DFT results

Rb2LiPuCl6 (Fm-3m, cubic) | r2SCAN+U | Rb 4p PDOS per atom integrated over occupied states: 6.0 | centroid of the occupied Rb 4p PDOS (E_VBM = 0): -10.48 eV | Pu 6d PDOS per atom integrated over occupied states: 1.9 | Pu 5f PDOS per atom integrated over occupied states: 5.3 | centroid of the occupied Pu 5f PDOS (E_VBM = 0): -0.53 eV | Cl 3p PDOS per atom integrated over occupied states: 5.5
CaGe4O9 (C2) | DFT-r2SCAN | CBM effective mass: 0.37 m0
CuNbO3 (001) surface (C2/m, monoclinic), half a plane of Cu termination above O, from the bulk band edges | DFT-r2SCAN | VBM depth below vacuum: 5.80 eV
La10S19 (P42/n, tetragonal) | DFT-HSE06 | calculated energy gap: 1.39 eV
SmRuGe (P4/nmm, tetragonal) | DFT-r2SCAN | Ge NQCC (absolute value): 5.74 MHz | frequency of the uppermost Ge NQR line: 0.957 MHz
GdSF (P4/nmm, tetragonal), at 300 kelvin | DFT-r2SCAN | phononic part of the thermal conductivity for heat flow along the crystallographic a axis: 5.5 W/(m K) | κ_lat (b axis): 5.5 W/(m K) | c-axis lattice thermal conductivity: 4.3 W/(m K)
amorphous Si0.64N0.36:H (50 at.% H, 1.859 g/cc) | r2SCAN+rVV10 (remark: a learned potential made the glass) | ⟨Z*⟩ of H: -0.43 e | ⟨Z*⟩ of N: -2.42 e | ⟨Z*⟩ of Si: 2.03 e
CsAgLaBr6 (C2, monoclinic) | r2SCAN+rVV10 | calculated minimum direct band gap: 0.57 eV
Tl3Y3HfS8 (R-3m, rhombohedral) | r2SCAN+rVV10 | centroid of the occupied S 3p PDOS (E_VBM = 0): -2.59 eV
SrMgAgSn2 (I-4m2, tetragonal) | DFT-r2SCAN | softest optical mode frequency at q = 0 (negative if unstable): 40.93 cm^-1
LiInSi2O6 (C2/c, monoclinic) | DFT-r2SCAN | average volume per atom: 11.3 Å^3/atom [observed: volume 11.19 Å³/atom (diffraction)]
Mg4Rh5Hg2 (I4/mmm, tetragonal) | DFT-r2SCAN | density: 9.62 g/cc | decomposition energy (negative if stable): 64 meV atom⁻¹ | cohesive energy: 3.48 eV/atom | D(EF): 0.45 per eV per atom
Co2MnAl (Fm-3m, cubic) | r2SCAN + SOC | μ_orb of Co (spins ∥ a): 0.009 μB | μ_orb of Mn (spins ∥ a): 0.013 μB
Sc2Co5Zn5 (Pmmm) | DFT-r2SCAN | electronic DOS at the Fermi energy: 0.50 per eV per atom
ZrPdZn2 (F-43m, cubic) | DFT-r2SCAN | compression modulus: 135 GPa
MgTe (P42/mnm, tetragonal) | DFT-r2SCAN | density: 3.579 g/cc | average nearest-neighbour interatomic distance: 2.782 Å | unit cell dimension a: 7.794 Å | lattice parameter c: 4.640 Å | mean bond length between the Mg site and its 4 nearest neighbours: 2.799 Å [observed: MgTe (hexagonal, P63mc): density 3.86 g/cm³]
ordered Rb1.5Na0.5TeO3 (P-3m1, trigonal) | DFT-r2SCAN | CBM effective mass: 1.10 m0
Th2C3 (I-43d) | DFT-r2SCAN | density: 10.56 g/cc | decomposition energy (negative if stable): 22 meV atom⁻¹ | cohesive energy: 7.32 eV/atom | D(EF): 0.37 per eV per atom
Sr4PdZn3 (Pmm2, orthorhombic), Ga incorporated on the Zn sublattice (GaZn) (site 3 of 3), site fraction 1/12 | DFT-r2SCAN | substitution energy E_sub: -0.51 eV
K2InBiI6 (R3, rhombohedral) | DFT-PBEsol | average volume per atom: 45.2 Å^3/atom
Ca4CuAu (C2/c) | DFT-r2SCAN | average volume per atom: 29.6 Å^3/atom
Cu(001) on TiO2-ended BaTiO3(001) (cubic perovskite structure) | r2SCAN+rVV10 (remark: this method failed a lab check: a work of adhesion's change between two substrates) | ideal work of separation (W_sep): 1.34 J/m2 | adhesion work (no more than twice the surface energy of the metal): 1.34 J/m2 | contact angle θ: 110 °
Ti6Rh5Ga (Immm, orthorhombic) | DFT-r2SCAN | distance between the nearest titanium and rhodium atoms: 2.67 Å | distance between the nearest titanium and gallium atoms: 2.75 Å
RbScSnCl6 (P312) | r2SCAN+rVV10 | electron effective mass along the c axis: 43 m0
MgScAu2 (P4/mmm, tetragonal) | DFT-PBEsol | unscreened plasma frequency along c: 6.811 eV | ⟨ρλ⟩ (orientational average): 9.514 10⁻¹⁶ Ω m² | in-plane ρλ product: 10.55 10⁻¹⁶ Ω m² | out-of-plane (c-axis) ρλ product: 7.947 10⁻¹⁶ Ω m² | total energy with respect to the Fm-3m structure: 30.29 meV atom⁻¹ | Hill-averaged Poisson ratio: 0.337
SrC2O4·H2O (P-1) | DFT-HSE06 | calculated energy gap: 5.33 eV
La3TiSb5 (10-10) surface (P63/mcm, hexagonal), La termination above Sb | r2SCAN+rVV10 | average surface stress (fxx + fyy)/2 (positive in tension): 0.5 N/m
AcOF (F-43m, cubic) | r2SCAN+rVV10 | net magnetic moment μ: 0.00 μB/atom
tiemannite (HgSe), Sn incorporated on the Hg sublattice (SnHg), site fraction 1/16 | AM05 | calculated max. energy gap near EF: 0.285 eV | calculated E_gap (HOMO-LUMO): 0.285 eV [observed: undoped HgSe (F-43m): band gap 0.0 eV (zero-gap material)]
Nb9O21(PO4) (C2) | DFT-r2SCAN | electron mass parallel to the b-axis: 0.90 m0 | me* at 17° from the (100) plane normal: 2.4 m0 | effective mass mn* for electrons 17° away from the c axis: 2.5 m0
marcasite-type FeP2 (Pnnm), at 300 K | DFT-r2SCAN | phononic part of the thermal conductivity for heat flow along the crystallographic a axis: 74 W/(m K) | κ_lat (b axis): 75 W/(m K) | c-axis lattice thermal conductivity: 89 W/(m K)
Sr2SeI2 (P-3m1, trigonal) | HSE06+BSE | optical reflectivity at a wavelength of 589 nm: 15.45 % | refractive index at a wavelength of 589 nm: 2.295